Calculated properties

- In₂Ga₂N₃As [Pmm2]: BEEF-vdW energy of formation 0.02 eV per atom
- Ni₅SnTe₂ [I4/mmm]: r²SCAN+rVV10 interband ε2 (0.5 eV) 41, interband ε2 (0.75 eV) 42, interband ε2 (1 eV) 39, interband ε2 (1.25 eV) 40, interband ε2 (1.5 eV) 29, interband ε2 (2 eV) 18
- BaAg₂SnS₃Se [P1], Ag-site Mn (Mn_{Ag}) (site 2 of 2), on 1 of 8 sublattice sites: PET-OMat-S (machine-learned potential) substitution energy 0.05 eV
- CsBaPO₄ [Pnma]: DFT-r2SCAN energy of formation -2.85 eV per atom
- RhSbF6 [Fm-3m]: DFT-r2SCAN electrons per atom (filled shells, F 2p) 5.6, band centre from the valence band top (filled shells, F 2p) -4.44 eV
- DyNiAl₄ [Cmcm]: DFT-r2SCAN density 5.38 g/cm³, energy above competing phases -5 meV/atom, states at Fermi level 0.32 per eV per atom
- La₂NiHfS₅ [Cmc2₁]: DFT-r2SCAN states at the Fermi level per eV per atom of its element (La 5d) 0.022, states at the Fermi level per eV per atom of its element (La 4f) 0.013, states at the Fermi level per eV per atom of its element (Ni 3d) 0.27, states at the Fermi level per eV per atom of its element (Hf 5d) 0.080, states at the Fermi level per eV per atom of its element (S 3p) 0.026
- Mn₂CoGa [P4/nmm]: DFT-r2SCAN largest atomic moment 3.59 μB, magnetisation 0.27 T, size of the spin polarisation at Fermi level 47 %, lead of parallel spins over the best other order -206 meV per magnetic atom [experiment: Mn2CoGa (F-43m): net moment = 0.512 μB/atom (at 2 K, by magnetometry, on a single crystal)]
- SrMnNiP2 [I-4m2]: DFT-r2SCAN Curie temperature 392 K, mean field temperature 579 K, Curie Weiss temperature 579 K, magnon bandwidth 196 meV
- Y3Ir2In3 [P-62m]: DFT-r2SCAN volume 22.9 Å³ per atom
- Ag₂ScBO₄ [I-4], strained +2.4% in shear between [100] and [001]: DFT-PBEsol lowest optical phonon at the zone centre (negative if imaginary) 58.15 cm⁻¹, mean electronic relative permittivity 5.242, long-wavelength refractive index (mean over directions) 2.290
- shandite Rh₃Tl₂S₂: r²SCAN+rVV10, quasi-harmonic to first order mean linear thermal expansion at 300 K by r2SCAN 15.0 10⁻⁶/K, mean Grüneisen parameter at 300 K by r2SCAN 2.09, thermal pressure coefficient at 300 K by r2SCAN 4.40 MPa/K, thermal expansion along a at 300 K by r2SCAN 8.7 10⁻⁶/K, thermal expansion along b at 300 K by r2SCAN 8.7 10⁻⁶/K, thermal expansion along c at 300 K by r2SCAN 27.5 10⁻⁶/K
- AcBr₂F [R3m]: r²SCAN+rVV10 lattice thermal conductivity along a at 300 K by the Boltzmann equation in r2SCAN 4.66 W/(m K), lattice thermal conductivity along b at 300 K by the Boltzmann equation in r2SCAN 4.66 W/(m K), lattice thermal conductivity along c at 300 K by the Boltzmann equation in r2SCAN 0.79 W/(m K), free path beyond which half of the heat is carried at 300 K by the Boltzmann equation in r2SCAN 25.1 nm, mean lattice thermal conductivity with one isotope of each element at 300 K by the Boltzmann equation in r2SCAN 3.39 W/(m K), share of the heat-carrying phonons' scattering that is by four-phonon collisions at 300 K by the Boltzmann equation in r2SCAN 13.0 %
- carbon dioxide (CO₂) [P4₂/mnm]: r²SCAN+D3(BJ) shear modulus (Hill average) 4.69 GPa, Young's modulus (Hill average) 12.03 GPa, elastic constant C11 10.61 GPa, elastic constant C12 7.76 GPa, elastic constant C13 8.22 GPa [experiment: CO2 (solid, Pa-3): Young's modulus = 13.12 GPa (80 K)]
- titanium monoarsenide (TiAs) [P6₃/mmc]: DFT-r2SCAN phonon energy below which half of the resistivity at 77 K lies 20 meV
- ScZrGaAl [P2/m]: DFT-r2SCAN states at the Fermi level 0.56 per eV per atom
- PdPbF₆ [R-3]: evGW0@r²SCAN theoretical smallest direct gap 5.293 eV
- ZnSn₀.₈₇₅Si₀.₁₂₅As₂ [I-42d], randomly substituted solid solution: r²SCAN+rVV10 mean nearest neighbour distances (Sn–As) 2.61 Å, mean nearest neighbour distances (Si–As) 2.40 Å
- Au₂Ag₂In [C2/c]: r²SCAN+SOC (remark: doubtful: it includes the strain energy of another functional's geometry) energy of formation -0.13 eV per atom
- MgPdPtGa [F-43m]: DFT-r2SCAN reflectance (450 nm) 32 %, reflectance (550 nm) 55 %, reflectance (633 nm) 70 %, reflectance (650 nm) 72 %
- PbCeAg₂Br₈ [P-1]: r²SCAN+rVV10 nearest neighbours (Ag–Br) 2.59 Å, nearest neighbours (Ce–Br) 2.76 Å, nearest neighbours (Pb–Br) 2.98 Å
- CsRb₂Ag₃As₂ [R-3m], (0001)-plane biaxial strain: -4.5%, cell clamped out of plane: DD-RSH-CAM theoretical smallest direct gap 2.041 eV
- Sr₂Al₂O₅ [Ima2], native O interstitial (Oᵢ): DFT-HSE06 (remark: further charges may be stable) transition level above valence band (-1/-2) 1.06 eV, transition level below conduction band (-1/-2) 3.51 eV
- Hf₄InAlC₂ [P-3m1]: DFT-r2SCAN mean Bader basin volume (Hf) 14.2 Å³, mean Bader basin volume (In) 27.4 Å³, mean Bader basin volume (Al) 24.4 Å³, mean Bader basin volume (C) 14.0 Å³
- Gd₃Si₅/Si(001) metal-semiconductor junction, with interfacial In: r²SCAN with HSE06 band edges (remark: this method failed its lab check; 4f levels left out) electron barrier 0.31 eV, hole barrier 0.81 eV
- WMoIrCu [Pmmm]: SevenNet-l3i5 (machine-learned potential) lowest optical phonon at the zone centre (negative if imaginary) 80.98 cm⁻¹
- m-hafnium(IV) oxide, Ta–N complex (Ta_{Hf}–Nᵢ): DFT-r2SCAN (remark: Ta_Hf–N_i(-2) can rearrange into a lower defect; Ta_Hf–N_i can rearrange into a lower defect) transition level above valence band (0/-2) 2.64 eV, transition level above valence band (-2/-3) 4.56 eV
- K₅Pb₂F₁₃ [C2/m]: DFT-HSE06 theoretical least direct gap 4.96 eV, theoretical band gap with spin-orbit coupling 4.98 eV, theoretical least direct gap with spin-orbit coupling 4.99 eV
- AgGaSiSe₄ [I-4]: DFT-PBEsol lowest optical phonon at the zone centre (negative if imaginary) 49.09 cm⁻¹, mean electronic relative permittivity 7.864, long-wavelength refractive index (mean over directions) 2.804, birefringence (extraordinary less ordinary index) -0.002
- Zr₃Au₂Al [Fd-3m]: DFT-HSE06 energy of formation -0.50 eV per atom
- bradleyite (Na₃Mg(CO₃)(PO₄)), T/K = 300: DFT-r2SCAN lattice thermal conductivity within one 100 nm grain (a) 1.5 W/(m K), lattice thermal conductivity within one 100 nm grain (b) 1.9 W/(m K), lattice thermal conductivity within one 100 nm grain (c) 1.6 W/(m K)
- AgZrNS [Pmmn]: DFT-r2SCAN net moment 0.00 μB per atom